Benchmark for BeSO4 (I-4)

Lattice constant c: calculated: RPBE 7.041 Å; PBEsol 6.929 Å; r2SCAN+rVV10 6.913 Å; LDA 6.864 Å; LAK 6.914 Å; vdW-DF-cx 6.961 Å; PBE 6.976 Å; B3LYP 6.951 Å; HSEsol 6.884 Å; BEEF-vdW 6.998 Å; HSE06 6.915 Å; BLYP 7.012 Å; r2SCAN 6.911 Å; PBE0 6.914 Å | lab: 6.894 Å (tetragonal); 6.9 Å (diffraction)
Entropy at 300 K: calculated: PBEsol 79.68 J/(K mol BeSO4); PET-OMAD-S (machine-learned potential) 79.26 J/(K mol BeSO4) | lab: 77.91 J/(mol K) (standard entropy, 298 K); 77.99 J/(mol K) (standard entropy, alpha); 77.97 J/(mol K) (standard entropy, 298 K); 77.971 J/(mol K) (standard entropy, α, 298.15 K)
Formation energy: calculated: r2SCAN -1.979 eV/atom; revPBE+D3 -1.706 eV/atom; PET-OMATPES (a learned potential that was trained on r2SCAN), at its own relaxed structure and not DFT's -1.978 eV/atom; LDA -2.173 eV/atom; HSE06 -1.922 eV/atom; PBEsol -1.958 eV/atom; HSE06+D3 -1.936 eV/atom; PBE -1.813 eV/atom; vdW-DF3-opt2 -1.937 eV/atom; PBE0 -1.924 eV/atom; LAK -2.052 eV/atom; revPBE -1.666 eV/atom; BEEF-vdW, with its ensemble's spread -1.79 eV/atom; optB86b-vdW -1.917 eV/atom | lab: -1196 kJ/mol, or -2.066 eV/atom (formation enthalpy, 298 K)
Volume: calculated: r2SCAN0 11.57 Å³/atom; PBEsol 11.86 Å³/atom; PBE+D3(BJ) 11.62 Å³/atom; HSE06 12.02 Å³/atom; PBE0 12.02 Å³/atom; MACE-MPA-0 (machine-learned potential) 12.37 Å³/atom; r2SCAN 11.63 Å³/atom; LDA 11.23 Å³/atom; PET-OMAD-S (machine-learned potential) 11.94 Å³/atom; r2SCANh 11.6 Å³/atom; PBE+D3 11.65 Å³/atom; RPBE 12.89 Å³/atom; PET-MAD (a learned potential that was trained on r2SCAN), at its own relaxed structure and not DFT's 11.64 Å³/atom; PBE 12.34 Å³/atom | lab: 11.59 Å³/atom (diffraction)
Density: calculated: HSE06 2.42 g/cm³; PBE 2.36 g/cm³; r2SCANh 2.51 g/cm³; r2SCAN+rVV10 2.58 g/cm³; r2SCAN 2.5 g/cm³; PBEsol 2.454 g/cm³ | lab: 2.443 g/cm³ (tetragonal, 298 K); 2.43 g/cm³; 2.5 g/cm³ (tetragonal, 298 K); 2.44 g/cm³ (α, tetragonal)
Lattice constant a: calculated: HSE06 4.565 Å; LDA 4.429 Å; PBE0 4.567 Å; rVV10 4.476 Å; rev-vdW-DF2 4.473 Å; B3LYP 4.62 Å; PBEsol 4.529 Å; RPBE 4.687 Å; AM05 4.601 Å; PBE 4.603 Å; HSE06+D3 4.443 Å; LAK 4.465 Å; r2SCAN 4.493 Å; r2SCANh 4.492 Å | lab: 4.493 Å (tetragonal)